Computed values

When Ba₂Ir₄Sn₃Sb (P4̄m2) is calculated with r2SCAN meta-GGA (remark: metallic, and in good metals electrons carry most of the heat), the bulk/shear modulus ratio is 3.09, the longitudinal elastic wave velocity (v_l) is 3.78 km/s, the shear-wave speed c_s is 1.80 km/s, the mean acoustic wave velocity is 2.02 km/s, the Debye temperature θ_D is 211 K and the minimum lattice contribution to the thermal conductivity is 0.50 W m⁻¹ K⁻¹.

When Ni₄Ta₂O₉ (P3̄c1) is calculated with r2SCAN+U, the mean free path at which the normalized cumulative κ_ph reaches 0.5 at 300 K in r²SCAN+U BTE calculations is 84.0 nm and the relative weight of four-phonon processes in the scattering of heat-conducting phonons at 300 K (r2SCAN+U Boltzmann transport) is 4.4 %.

We ran r2SCAN meta-GGA on Hf₃FeCo₈ (R3m) and found that its N(E_F) including spin-orbit coupling is 0.67 per eV per atom and its binding energy per atom relative to free atoms (SOC included) is 5.20 eV/atom.

When Y₂Pd₄CuP₃ (P4̄m2) is calculated with r2SCAN meta-GGA, the P 3p PDOS per atom integrated over occupied states is 3.8 and the DOS-weighted average of E − E_F over occupied P 3p states is -4.38 eV.

When MgVAs2O7 (P21/c) is calculated with r2SCAN+U, the m_h* (12° from a) is 8.6 m₀, the effective mass of holes at 12° to the ab-plane normal is 26 m₀ and the hole effective mass along the b axis is 27 m₀.

We ran r2SCAN+rVV10 on rhombohedral GeTe(112̄0) on top of AlF₃(112̄0) and found that its work of separation (WoS) is 0.313 J/m², its minimum distance across the interface d_min is 2.59 Å and its dipole-induced potential shift at the interface is -1.52 eV.

When CsK5P2 (P3m1) is calculated with r2SCAN meta-GGA, the G_VRH is 6.09 GPa, the isotropic Young's modulus in the Voigt–Reuss–Hill (VRH) scheme is 16.10 GPa, the elastic stiffness constant C11 is 24.97 GPa, the elastic stiffness constant C12 is 14.07 GPa and the elastic stiffness constant C13 is 7.18 GPa.

We ran r2SCAN+U on Rb₄CaNp₃O₁₂ (Im3̄m) and found that its maximum integrated spin magnetization within an atomic sphere is 0.99 Bohr magnetons.

When Na₂Mn₂USe₆ (C2/m) is calculated with r2SCAN+rVV10, the atomic volume is 24 Å3/atom.

When In₃Sn₂ (Immm) is calculated with r2SCAN meta-GGA, the intraband plasma frequency is 9.10 eV, the RMS Fermi velocity is 13.3 ×10⁵ m/s, the ρ_0 × λ is 8.36 ×10⁻¹⁶ Ω m², the ω_p,min is 8.98 eV, the ω_p,max is 9.20 eV and the ρ × λ (best axis) is 8.14 ×10⁻¹⁶ Ω m².

We ran r2SCAN meta-GGA on Ni₂InSn (P6̄m2) and found that its atomic volume is 17 Å3/atom.

When GdNbO₄ (C2/c) is calculated with HSE06 hybrid DFT, the theoretical minimum vertical gap between the valence and conduction bands is 5.38 eV and the theoretical energy gap including spin-orbit interaction is 5.24 eV. In experiments on GdNbO4 (C2/c), the optical gap is 4.93 eV (from a fit that allows for excitons, at an unstated temperature, by diffuse reflectance, on a powder).

When LaIrSiH (P4/nmm) is calculated with r2SCAN meta-GGA, the EFG tensor eigenvalue V_zz for H is -0.05 ×10²¹ V/m², the asymmetry parameter of the electric field gradient at H is 0.00, the H quadrupolar coupling magnitude is 0.0035 MHz and the highest H NQR frequency is 0.0026 MHz.

When a (001)-oriented Pb₂MgZn₇Sn₂O₈ surface (P1) is calculated with r2SCAN meta-GGA (remark: on the MgO side of (001), with the saddle 0.79 eV below the gas), the energy barrier for dissociating gaseous H₂O on the surface (r²SCAN) is 0.00 eV.

We ran the study of doping limits (r2SCAN, against HSE06's band edges) on Ga₃O₃N (Imm2) and found that its Fermi-level limit for hole doping, measured upward from the top of the valence band is 2.66 eV and its n-type pinning energy below the CBM is -0.17 eV.

We ran HSE06 hybrid DFT on molybdenum on the arsenic site (MoAs) in MgZn₂(AsO₄)₂ (P2₁/c) and found that its (+1/0) thermodynamic transition level above the valence band edge is 3.83 eV, its (+1/0) thermodynamic transition level below the conduction band edge is 1.06 eV, its (0/-1) thermodynamic transition level above the valence band edge is 4.65 eV and its (0/-1) thermodynamic transition level below the conduction band edge is 0.24 eV.

We ran r2SCAN with HSE06 band edges on a magnesium-on-calcium antisite defect (MgCa) in collinsite (Ca₂Mg(PO₄)₂·2H₂O) (remark: further charges may be stable) and found that its 0–0 transition energy for electron capture starting from charge state +1 is 6.16 eV, its relaxation energy for electron capture in charge state +1 is 1.41 eV, its mean phonon energy E_ph for capture of an electron by the +1 charge state is 95 meV, its lower bound on the HR factor for electron capture at charge +1 is 14.8, its classical barrier for nonradiative electron capture in the +1 charge state is 4.03 eV and its luminescence band maximum for radiative capture of an electron by the defect with charge +1 is 4.76 eV.

We ran r2SCAN with HSE06 band edges on interstitial H in Zn5TeSe4 (I-4m2) (in the growth that favours it most) and found that its ΔE_f(q = +1) with the Fermi energy at the VBM is 1.08 eV and its ΔE_f(q = -1) with the Fermi energy at the VBM is 3.58 eV.

When AgInTe₂ (Pna2₁) is calculated with r2SCAN+rVV10, the average electron effective mass is 0.08 m₀.

When TiNbTe₄ (Cmcm) is calculated with r2SCAN+D4, the area-normalized exfoliation energy is 31.7 meV Å⁻² and the exfoliation energy per unit area without the van der Waals term is 12.1 meV Å⁻².

We ran r2SCAN+U+rVV10 on KAgMnBr₅ (C2/c) and found that its density of states at the Fermi level is 0.11 per eV per atom.

We ran r2SCAN+rVV10 with HSE06 band edges on C2/m Nb2Se(001) on Ibam Ba2ZnSb2(010) (remark: this method failed a lab check: a barrier's change between two metals on one substrate) and found that its Schottky barrier Φ_n is 0.404 eV and its Schottky barrier Φ_p is 0.211 eV.

We ran r2SCAN meta-GGA on La₅Sc₄Ga₄ (I4/m) and found that its site-projected magnetic moment of Sc is 0.42 Bohr magnetons and its site-projected magnetic moment of Ga is -0.05 Bohr magnetons.

When Tl2TcI2Br4 (C2/m) is calculated with r2SCAN+rVV10, the splitting between the top valence band and the next same-spin band is 0.01 eV.